Calculated properties

Si56C31H7O6 glass (mass density 2.171 g cm⁻³); r2SCAN+rVV10 (remark: a learned potential made the glass); harmonic specific heat at 500 K: 0.992 J/g·K; harmonic specific heat at 600 K: 1.05 J/g·K
AsAuCaSr (F-43m), T = 300 K; r2SCAN+rVV10; phonon thermal conductivity (κph): 1.1 W/m-K; κL (isotopically pure): 1.1 W/m-K; polycrystalline lattice thermal conductivity (100 nm grain size): 0.90 W/m-K; phonon thermal diffusivity: 0.69 mm²/s; ρc_v: 1.61 MJ/(m³ K); mode-heat-capacity-weighted average anharmonic linewidth as a percentage of frequency: 6.2
Co6Ta7 (R-3m); r2SCAN; density of states at the Fermi level: 0.94 per eV per atom
SrPtCu2 (R3m); r2SCAN; Bader volume averaged over Sr sites: 20.6 Å3; Bader volume averaged over Pt sites: 27.2 Å3; Bader volume averaged over Cu sites: 17.6 Å3
(1 0 0)-oriented CaMgSr2 surface (P4mm), top layer SrMg, then SrCa; r2SCAN; E_vac − EF: 2.81 eV
AgLi3Np2S6 (C2/m); HSE06; calculated band gap: 1.35 eV
PtS6Ta2 (C2/m); r2SCAN+rVV10 (remark: metallic, and in good metals electrons carry most of the heat); ratio of bulk modulus to shear modulus: 1.75; longitudinal acoustic velocity: 3.52 km s⁻¹; shear wave velocity: 2.01 km s⁻¹; Debye velocity: 2.23 km s⁻¹; Debye characteristic temperature: 247 K; minimum lattice thermal conductivity κ_min: 0.58 W/m-K
As6Ca3HfSc2 (C2/m); r2SCAN; bare Drude plasma energy: 3.22 eV; lowest of the three principal unscreened plasma energies: 2.50 eV; lowest plasmon frequency: 16.33 eV; fraction of incident sunlight absorbed by an opaque specimen: 60 %; luminous transmittance of a 10 nm thick film: 43 %; width of the hyperbolic frequency range: 0.00 eV
PtSb3Ti5 (P6_3/mcm); r2SCAN; ωp: 2.42 eV; RMS Fermi velocity: 2.67 ×10⁵ m/s; ρ0λ product: 23.8 ×10⁻¹⁶ Ω m²; minimum plasma frequency: 2.10 eV; maximum plasma energy ħω_p: 2.95 eV; figure of merit ρλ along the optimal transport axis: 16.0 ×10⁻¹⁶ Ω m²
FeNaP2Ru (I-4m2); r2SCAN; mass per unit volume: 5.530 g/cm^3; average nearest-neighbor distance: 2.411 angstrom; lattice parameter a: 3.902 angstrom; lattice parameter c: 9.539 angstrom; Na-site bond length averaged over the 16 nearest neighbours: 3.055 angstrom
BiIn2Sb (I-42d); r2SCAN+rVV10; percentage lattice strain Δa/a at 1% volume dilatation: 0.34; percent c-axis strain at 1% volumetric strain: 0.33
Al3HfZr12 (P4/mmm); r2SCAN; reflectance at a wavelength of 450 nm: 55 %; reflectance at a wavelength of 550 nm: 58 %; reflectance at a wavelength of 633 nm: 58 %; reflectance at a wavelength of 650 nm: 59 %
Ba2MgGe2O7 (P-421m), Al on Ge's site; r2SCAN with HSE06 band edges; number of unpaired electrons in the +1 charge state: 0.00; number of unpaired electrons in the 0 charge state: 1; number of unpaired electrons in the -1 charge state: 0.00
HfIn3Ti4 (P4/mmm); r2SCAN; PDOS(EF) of hafnium 5d orbitals per eV per atom of Hf: 0.73; PDOS(EF) of titanium 3d orbitals per eV per atom of Ti: 0.84; PDOS(EF) of indium 5s orbitals per eV per atom of In: 0.011; PDOS(EF) of indium 5p orbitals per eV per atom of In: 0.24
CORe3 (P-3m1); r2SCAN; magnetic moment: 0.00 μ_B/atom
MgV4S8 (F-43m); r2SCAN; m*_DOS (electrons): 2.5 m0; effective DOS Nc (T = 300 K): 1e+20 cm^-3; ΔE to next CB (same spin): 0.00 eV; absolute energy difference between the majority- and minority-spin conduction band edges: 0.08 eV; valence-band hole effective mass: 5.8 m0; hole DOS effective mass: 12 m0
Ga3IrTa2 (P6_3/mmc); r2SCAN; interband imaginary permittivity ε″ at 3 eV: 18; interband imaginary permittivity ε″ at 5 eV: 14
chalcopyrite AgGaS2 (I-42d), holes; r2SCAN + SOC; Seebeck coefficient S at T = 300 K and doping concentration 1e+18 cm⁻³: 557 μV K⁻¹; Seebeck coefficient S at T = 300 K and doping concentration 1e+19 cm⁻³: 364 μV K⁻¹; Seebeck coefficient S at T = 300 K and doping concentration 1e+20 cm⁻³: 206 μV K⁻¹; Seebeck coefficient S at T = 300 K and doping concentration 1e+21 cm⁻³: 100 μV K⁻¹
Ca3Si (Pnma); r2SCAN; real relative permittivity (n² − k²) at 633 nm: -0.04; ε2 at 633 nm: 20
Ho4GaSbS9 (Aea2); r2SCAN shifted to the HSE06 gap; refractive index n (λ → ∞): 2.66; electronic contribution to the dielectric constant: 7.06; n at 589 nm: 2.84; zero-frequency electronic birefringence Δn(0): 0.120; birefringence at 589 nm: 0.158; νd: 11
CuNi6V (P-6m2); r2SCAN; size of the Cu NMR quadrupolar coupling CQ: 3.76 MHz; highest NQR transition frequency for Cu: 1.89 MHz
PTa (P-6m2); r2SCAN; modulus of elasticity in shear: 132 GPa; Young's modulus of elasticity: 329 GPa; ν: 0.24; mass per unit volume: 11.1 g/cm^3; bulk modulus: 206 GPa; universal elastic anisotropy index: 0.79; vs observed: PTa (I41md): bulk modulus 225 GPa (synchrotron XRD in a diamond anvil cell); PTa (α): density 11.04 g/cm³ (X-ray)
BaF5Ti (C2/c); r2SCAN+U; closest Ti–F contact distance: 1.89 angstrom; closest Ba–F contact distance: 2.59 angstrom
Y12Cu5In (Immm); PBEsol; mean atomic volume: 24.8 Å³ per atom